Simulation summary

compound, space group, case, experimental value, functional, remark, result
film of tetragonal InGaSb2 (100) [zincblende (110)] on orthorhombic GeF2 (011), -, -, -, r2SCAN+rVV10 with HSE06 band edges, -, valence offset (film less substrate) 2.95 eV; conduction offset (film less substrate) -2.08 eV
FeSeO4·H2O, "C2/c, no. 15", -, -, r2SCAN+U, -, nearest neighbours (H–O) 0.98 Å; nearest neighbours (Se–O) 1.64 Å; nearest neighbours (Fe–O) 2.07 Å
(001) CsSrPO4 surface, "P2_1/m, no. 11", -, -, r²SCAN, -, surface ionization energy 4.36 eV
KPuGeO5, "C2/c, no. 15", -, -, r2SCAN+U, -, nearest neighbours (Ge–O) 1.76 Å; nearest neighbours (Pu–O) 2.07 Å; nearest neighbours (K–O) 2.58 Å
Tl2FeCl4, "P2_1, no. 4", -, -, r2SCAN+U+rVV10, -, "band centre from the valence band top (filled shells, Cl 3p) -2.68 eV"
Ag2Cu(SeO3)2, C2/m, -, -, r2SCAN+U+rVV10, -, Curie Weiss temperature 14 K
AgCrF4, "Cmmm, no. 65", -, -, r2SCAN+U, -, magnetic moment 0.50 μB/atom
NiZn3, "Pm-3m, no. 221", -, -, r²SCAN, -, field gradient Vzz (Ni) 0.00 ×10²¹ V/m²; field gradient Vzz (Zn) 2.31 ×10²¹ V/m²; field gradient's asymmetry (Zn) 0.00; quadrupole coupling size (Zn) 6.83 MHz; highest NQR line (Zn) 2.05 MHz
(120) YAlO3 surface, "Pnma, no. 62", -, -, r2SCAN+rVV10, -, surface energy 2.07 J/m2
β-WB, Cmcm, +1% uniaxial strain along [001], "unstrained WB (Cmcm): band gap 0 eV (a metal, no gap)", HSE06, -, calculated band gap 0.00 eV
RhPSe, "Pmn2_1, no. 31", -, -, r²SCAN, -, electron effective mass 0.44 m_e
ZnGa2S4, P-42m, -, -, r²SCAN, signs depend on the cell's orientation, second-harmonic coefficient (d14) 13.2 pm/V